formula & space group & case & functional & remark & result & expt. \\
\hline
NiCr2Te6 & P-31m & - & r²SCAN+rVV10 & - & shear modulus 10.8 GPa; Young's modulus 29.5 GPa; Poisson ratio 0.37; density 6.73 g/cm³; hydrostatic bulk modulus 34.4 GPa; universal anisotropy index 2.3 & - \\
Y2Se3 & P-3m1 & - & HSE12 & without LO-TO splitting & highest zone-center phonon 208 cm-1 & - \\
double perovskite Cs2NaFeCl6 & Fm-3m & on the r2SCAN+U+rVV10 structure & r²SCAN0 & - & calculated least direct gap 4.34 eV & optical gap = 2.1 eV (roughly, at room temperature, by optical absorption and photoluminescence, on a single crystal) \\
K4BeP2 & R-3m & S_P, in the growth limit that most favours this defect & r²SCAN+rVV10 with HSE06 band edges & further charges may be stable & formation energy with Fermi level at valence band top (charge +1) -0.46 eV & - \\
MgZr3Ru2 & P4/mmm & - & DFT-r2SCAN & - & electrons outside the atoms per formula unit 0.95 & - \\
Nb2PtC & P63/mmc & - & DFT-r2SCAN & - & shear modulus 71 GPa; Young's modulus 194 GPa & - \\
Ta2Co2AlSb & I-42d & - & r²SCAN + SOC & The undoped crystal's own electrons and holes change the coefficient by 10 μV/K or more up to 10¹⁹ per cm³ at 900 K, and the second set's often at heavier doping and lower temperature too. Those values hang on the gap, and on giving electrons and holes the same relaxation time. HSE06 gives these bands a gap of 1.31 eV & undoped carriers of each sign (600 K) 7.8e+15 per cm³; undoped carriers of each sign (900 K) 6.4e+17 per cm³ & - \\
RbLuRuH6 & F-43m & - & vdW-DF2 & - & volume 12.1 Å³/atom & - \\
As2Te3 (01-15) surface & R3c & - & r²SCAN+rVV10 & - & surface energy 0.29 J/m2 & - \\
Sr3Fe2O5 (110) surface & Cmmm & half a layer of Sr termination above O, Sr and O, from the bulk band edges & r²SCAN+U & - & surface electron affinity 1.45 eV & - \\
GaPSe4 & P-42c & - & r²SCAN+rVV10 & - & field gradient Vzz (Se) 43.2 ×10²¹ V/m²; field gradient's asymmetry (Se) 0.75 & - \\
Pt-for-Au substitution at the interface of an Au(001) film on InP(001) & - & 1.43 x 10^14 cm^-2 & DFT-HSE06 & an idealized interface; the same calculation in r2SCAN failed its lab check on Si and Ge & electron barrier 0.50 eV; hole barrier 0.85 eV & - \\
Ni2Te2BrCl & Pmm2 & - & r²SCAN+rVV10 & - & nearest neighbours (Ni–Cl) 2.31 Å; nearest neighbours (Ni–Br) 2.40 Å; nearest neighbours (Ni–Te) 2.50 Å & - \\
K3LiMg2Cl8 & P-3m1 & - & r²SCAN+rVV10 & - & electron effective mass 0.46 m_e & - \\
Ti2V4Au3C3 & C2/c & - & DFT-r2SCAN & - & calculated band gap 0.00 eV & - \\
non-crystalline Si24.1Ba5.8Al5.4Ca3.5O52N9.2 & - & - & r²SCAN+rVV10 & a learned potential made the glass & density 3.186 g/cm³; Young's modulus 70.564 GPa; mean coordination of the cations 4.709; mean bond length 2.041 Å; formation energy -2.806 eV/atom & - \\
Mn2TeS6 & C2/m & calculated at 300 K & r²SCAN+rVV10 & - & lattice thermal conductivity 9.8 W/(m K); isotopically pure lattice thermal conductivity 9.9 W/(m K); lattice thermal conductivity in 100 nm grains 5.8 W/(m K); lattice thermal diffusivity 5.4 mm²/s; isochoric heat capacity 1.81 MJ/(m³ K); heat capacity weighted anharmonic linewidth percent of frequency 1.1 & - \\
Lu3B5O12 & Pmna & Be_B, 8i, frac. coords. 0.2 0.47 0.85, growth conditions minimizing the defect's E_form & r²SCAN with HSE06 band edges & further charges may be stable & formation energy with Fermi level at valence band top (charge 0) 1.51 eV; formation energy with Fermi level at valence band top (charge -1) 2.87 eV & - \\
Ba4RhAuZn2 & P-6m2 & - & r²SCAN+rVV10 & - & bulk modulus 20 GPa & - \\
Sc3Pd3Ge2Si & P-62m & - & DFT-r2SCAN & - & interband ε2 (0.5 eV) 40; interband ε2 (0.75 eV) 21; interband ε2 (1 eV) 15; interband ε2 (1.25 eV) 15; interband ε2 (1.5 eV) 15; interband ε2 (2 eV) 16 & - \\
amorphous Sb17As6Te77 & - & - & a learned potential & - & density 5.982 g/cm³; number density 29.182 atoms/nm³; mean coordination 2.924 & - \\
LaBi3O9 & P-31m & - & DFT-HSE06 & - & calculated least direct gap 1.89 eV; calculated band gap with spin-orbit coupling 1.87 eV & - \\
MnRu3Ge6 & Pcc2 & double counting: fixed, bands: r2scan, kelvin: 600 & r²SCAN+DMFT at 600 K with a fixed double counting & - & magnetic ions' share of the states at the poorer edge of the gap by DMFT, taken as 0 if there is no gap or a wide band sets it 0.00 % & - \\
film of Cu2SiS3(010) on CdTe(110) & - & - & r²SCAN+rVV10 & - & work of separation 0.34 J/m²; shortest distance across 2.56 Å; interface dipole 0.60 eV & - \\